DFT results

r2SCAN+rVV10 predicts that amorphous As-S-Te (35 at.% S and 25 at.% Te, balance As) (remark: a learned potential made the glass) has a constant-volume specific heat (harmonic approximation, 100 K) of 0.223 kJ/(kg K), a constant-volume specific heat (harmonic approximation, 150 K) of 0.270 kJ/(kg K), a constant-volume specific heat (harmonic approximation, 200 K) of 0.295 kJ/(kg K), a constant-volume specific heat (harmonic approximation, 250 K) of 0.310 kJ/(kg K), a constant-volume specific heat (harmonic approximation, 300 K) of 0.318 kJ/(kg K) and a constant-volume specific heat (harmonic approximation, 400 K) of 0.328 kJ/(kg K).
HSE06+D3(BJ) gives HfSn4S8Se2 (C2/m, no. 12) (-3% biaxial strain parallel to (001)) a calculated bandgap of 0.93 eV.
HSE06 hybrid DFT gives Rh2Sn (Pnma, no. 62) an atomic volume of 15.5 A^3/atom. Experiment gives Rh2Sn (Pnma) a volume of 15.94 Å³/atom (diffraction).
r2SCAN meta-GGA predicts that CdZn7Se8 (F-43m, no. 216) has a 11 component of the elastic stiffness tensor in Voigt notation of 85.4 GPa, a 12 component of the elastic stiffness tensor in Voigt notation of 51.9 GPa and a 44 component of the elastic stiffness tensor in Voigt notation of 37.3 GPa.
r2SCAN meta-GGA gives LaAuIn2 (Cmcm, no. 63) a magnitude of e²qQ/h at the In site of 90.7 MHz and a highest In NQR frequency of 15.1 MHz.
DFT (PBEsol) gives Hf2HgI2Br2 (C2/m, no. 12) (lattice parameters set to Ti2HgI2Br2 values) a lowest q = 0 optical phonon frequency ν_opt (minus sign if imaginary) of 16.80 1/cm.
r2SCAN meta-GGA predicts that TaVIr2 (P4/mmm) has a resistivity–mean free path product along the worst axis of 12.5 ×10⁻¹⁶ Ω m².
r2SCAN+U gives BaLuFe4O7 (P21) a total magnetic moment per atom of 0.08 μ_B/atom.
AK13 gives Y2LuAlS6 (R3, no. 146) a calculated Eg^dir of 3.425 eV.
r2SCAN meta-GGA predicts that Al2GeO5 (Pnnm, no. 58) has a total magnetic moment per atom of 0.00 μ_B/atom.
DFT (PBEsol) predicts that a Re-on-Mo substitution (ReMo) in MoP (P3m1, no. 156) (1-in-18 replacement) has a substitution energy E_sub of 0.84 eV.
r2SCAN+rVV10 predicts that K2BeCl4 (P21/m, no. 11) has a b-axis hole mass mh,b of 0.67 m_0, a m*h (23° off [101]) of 36 m_0 and a m*h (4° off [10−1]) of 43 m_0.
HSE06 hybrid DFT gives a C-on-O substitution (CO) in cubic MgO2 a (+2/+1) defect level above the top of the valence band of 0.56 eV and a (+2/+1) defect level below the bottom of the conduction band of 5.79 eV.
r2SCAN meta-GGA gives the (001) surface of Zr5Bi (Cmmm) a surface formation energy of 1.42 J m⁻².
r2SCAN with spin–orbit coupling gives ZrFe4Sn (F-43m, no. 216) an orbital moment per Zr atom (M ∥ a) of -0.016 μ_B and an orbital moment per Fe atom (M ∥ a) of 0.047 μ_B.
r2SCAN meta-GGA predicts that SmAgO2 (R-3m, no. 166) has a K0 of 111 GPa.